Calculated properties

SevenNet-l3i5 (machine-learned potential) run on orthorhombic Ni3GeS4 [Pmm2, no. 25] finished: volume = 17 A^3/atom
r2SCAN+U+rVV10 run on Cs3Cu2MnBr9 [P-3m1] finished: volume = 29 A^3/atom
DFT (r2SCAN) run on tetragonal RhPd3ZnIn3 intermetallic [P4/nmm, no. 129] finished: volume = 16 A^3/atom
r2SCAN+rVV10 run on orthorhombic La3Sb2As [Immm, no. 71] finished: volume = 33 A^3/atom
DFT (r2SCAN) run on rhombohedral Mn3Zr3S8 (manganese zirconium sulfide) [R-3m, no. 166] finished: volume = 21 A^3/atom
DFT (r2SCAN) run on tetragonal Cs2N3Br [P4/mbm, no. 127] finished: volume = 28 A^3/atom
PET-OMat-S (machine-learned potential) run on Mg2PtPd3 [Cmmm], +1.5% biaxial strain in the (001) plane finished: volume = 16 A^3/atom
hybrid DFT (HSE06) run on rhombohedral SrCO3 [R3m, no. 160] finished: volume = 13 A^3/atom [experimental value: SrCO3 (Pnma): volume = 12.76 Å³/atom (diffraction)]
DFT (r2SCAN) run on monoclinic SrCa3Ti4O12 (strontium calcium titanium oxide) [Pm, no. 6] finished: volume = 11 A^3/atom
r2SCAN+U+rVV10 run on tetragonal K2CrBr4 (potassium chromium bromide) [P4/mmm, no. 123] finished: volume = 33 A^3/atom
PET-OMAD-S (machine-learned potential) run on CsAlSe3 [Cc], +0.8% biaxial strain in the (001) plane finished: volume = 32 A^3/atom
hybrid DFT (HSE06) run on TaNbW2B2 [Pm] finished: volume = 14 A^3/atom
PET-OMAD-S (machine-learned potential) run on orthorhombic Sr2Zn4InGaGe2 [Amm2, no. 38] finished: volume = 21 A^3/atom
r2SCAN+rVV10 run on monoclinic C14H10O8 [C2/c, no. 15] finished: volume = 10 A^3/atom
MACE-MPA-0 (machine-learned potential) run on orthorhombic ScFeO3 (scandium iron oxide) [Pnma, no. 62] finished: volume = 11 A^3/atom
DFT (LDA) run on BC8 Ge finished: volume = 20 A^3/atom [experimental value: Ge (Fd-3m): volume = 22.63 Å³/atom (298 K, diffraction)]
r2SCAN+U run on tetragonal Sr2BiNiO6 (strontium bismuth nickel oxide) [I4/m, no. 87] finished: volume = 13 A^3/atom
hybrid DFT (HSE06) run on tetragonal Na3LiSe2 (sodium lithium selenide) [P-4m2, no. 115] finished: volume = 24 A^3/atom
r2SCAN+rVV10 run on triclinic Ca2La2MgTi3O12 [P1, no. 1] finished: volume = 12 A^3/atom
DFT (LDA) run on trigonal Ga3AsSb2 [P3m1, no. 156] finished: volume = 26 A^3/atom
r2SCAN+rVV10 run on monoclinic BiZnO2Cl [P21/m, no. 11] finished: volume = 18 A^3/atom
r2SCAN+rVV10 run on hexagonal SnTe2 (tin telluride) [P63mc, no. 186] finished: volume = 32 A^3/atom
DFT (r2SCAN) run on tetragonal BaSrMgWO6 [P4/nmm, no. 129] finished: volume = 13 A^3/atom
DFT (r2SCAN) run on trigonal NaLiGaGe (sodium lithium gallium germanide) [P-3m1, no. 164] finished: volume = 19 A^3/atom
hybrid DFT (HSE06) run on RbBaP [F-43m] finished: volume = 39 A^3/atom
DFT (r2SCAN) run on orthorhombic YGaN2 (yttrium gallium nitride) [Fdd2, no. 43] finished: volume = 13 A^3/atom
DFT (r2SCAN) run on tetragonal La2AuIn intermetallic [P4/mmm, no. 123] finished: volume = 29 A^3/atom
DFT (r2SCAN) run on orthorhombic ScRhPdCu intermetallic [Pmmm, no. 47] finished: volume = 15 A^3/atom
r2SCAN+U run on triclinic Ag2MnPuO6 (silver manganese plutonium oxide) [P-1, no. 2] finished: volume = 12 A^3/atom
DFT (r2SCAN) run on monoclinic Rb3CdB5O10 [P21/c, no. 14] finished: volume = 15 A^3/atom
DFT (LDA) run on 3C-AlN finished: volume = 10 A^3/atom [experimental value: AlN (P63mc): volume = 10.43 Å³/atom (diffraction)]
DFT (r2SCAN) run on Zr3Ta6C7 [P-31m] finished: volume = 13 A^3/atom